Calculated properties

Ba₆TeSe₂S₃ (C2/m) by r2SCAN+rVV10 => electron effective mass along b 0.42 m₀, m_e* at 17° from the ab-plane normal 0.43 m₀, electron effective mass m_e* at 17° from a 0.44 m₀
Na₃Y₂TiTe₆ (C2/m) by r2SCAN+rVV10 => electron effective mass m_e* at 3° from a 0.84 m₀, electron effective mass along b 2.2 m₀, m_e* at 3° from the ab-plane normal 6.2 m₀
RbNaMgTe2 (I-4m2) by r2SCAN+rVV10 => m_e* in the ab plane 0.23 m₀, electron effective mass along c 0.26 m₀
C₉H₁₁NO₄S (P2₁) by r2SCAN+rVV10 => electron effective mass along b 1.3 m₀, electron effective mass m_e* at 19° from a 22 m₀, m_e* at 19° from the ab-plane normal 29 m₀
GaNbF6 (R-3) by r2SCAN => m_e* in the ab plane 8.1 m₀, electron effective mass along c 5.7 m₀
RbCd(NO₂)₃ (R3) by r2SCAN => m_e* in the ab plane 23 m₀, electron effective mass along c 24 m₀
Ca₂Sb₂O₂Se₃ (C2/m) by r2SCAN => effective mass of electrons at an angle of 8° to the normal of the (100) plane 0.17 m₀, electron effective mass along b 0.36 m₀, effective electron mass at 8° to the c direction 2.0 m₀
CaVBr₄ (C2/m) by r2SCAN+U+rVV10 => electron effective mass along b 1.2 m₀, effective electron mass at 11° to the c direction 33 m₀, effective mass of electrons at an angle of 11° to the normal of the (100) plane 43 m₀
EuSc₂Se₄ (Pnma) by r2SCAN => electron effective mass along b 0.39 m₀, electron effective mass along c 1.1 m₀, electron effective mass along a 2.2 m₀
Ba3PbTa2O9 (P-3m1) by r2SCAN => m_e* in the ab plane 3.5 m₀, electron effective mass along c 4.6 m₀
β-BiI by r2SCAN+rVV10 => electron effective mass along b 0.11 m₀, electron effective mass m_e* at 2° from a 0.23 m₀, m_e* at 2° from the ab-plane normal 2.3 m₀ [observed: electron mass 0.15 m_e (2.6e+18 carriers per cm³, in the basal plane, Shubnikov-de Haas cyclotron mass)]
C₁₄H₁₈N₄O₁₂Zn (P1̄) by r2SCAN+rVV10 => electron effective mass at 14° from [101] 1.2 m₀, electron effective mass at 14° from [111̄] 4.4 m₀, electron effective mass at 23° from [11̄0] 5.9 m₀
WTeO₆ (P2₁/c) by r2SCAN => m_e* at 3° from the ab-plane normal 0.53 m₀, electron effective mass along b 0.59 m₀, electron effective mass m_e* at 3° from a 0.61 m₀
PuSeBr (Pmmn) by r2SCAN+rVV10 => electron effective mass along b 3.1 m₀, electron effective mass along a 8.8 m₀
RbK₂IrO₂ (Pnnm) by r2SCAN => electron effective mass along b 12 m₀, electron effective mass along a 30 m₀
Cs₂YPu₃O₁₂ (C2/m) by r2SCAN => m_e* at 21° from the ab-plane normal 2.4 m₀, electron effective mass along b 8.5 m₀, m_e* along [101̄] 30 m₀
PdN₂O₂ (R3̄m) by r2SCAN+rVV10 => m_e* in the ab plane 2.1 m₀, electron effective mass along c 11 m₀
Ba₃In₂O₄S₂ (I4/mmm) by r2SCAN => m_e* in the ab plane 0.26 m₀, electron effective mass along c 0.27 m₀
NaAg₂PS₄ (I4̄2m) by r2SCAN => m_e* in the ab plane 0.29 m₀, electron effective mass along c 0.28 m₀
Cs₂NiPd₃F₁₂ (C2/m) by r2SCAN+U => electron effective mass m_e* at 4° from a 4.4 m₀, m_e* at 4° from the ab-plane normal 19 m₀, electron effective mass along b 47 m₀
Au₄BrCl₃ (Cmm2) by r2SCAN+rVV10 => electron effective mass along b 0.90 m₀, electron effective mass along a 0.90 m₀, electron effective mass along c 1.6 m₀
C₂₀H₁₄Cl₂N₂ (P1̄) by r2SCAN+rVV10 => electron effective mass m_e* at 4° from a 3.6 m₀, effective mass of electrons (16° from the normal to the a–c plane) 30 m₀
C₁₄H₂₈MnN₂O₁₂S₂ (P1̄) by r2SCAN+rVV10 => electron effective mass at 3° from [11̄0] 1.0 m₀, electron effective mass at 16° from [110] 7.0 m₀, effective electron mass at 6° to the c direction 22 m₀
K3Tl(SeO3)2 (P-3) by r2SCAN => m_e* in the ab plane 1.2 m₀, electron effective mass along c 1.2 m₀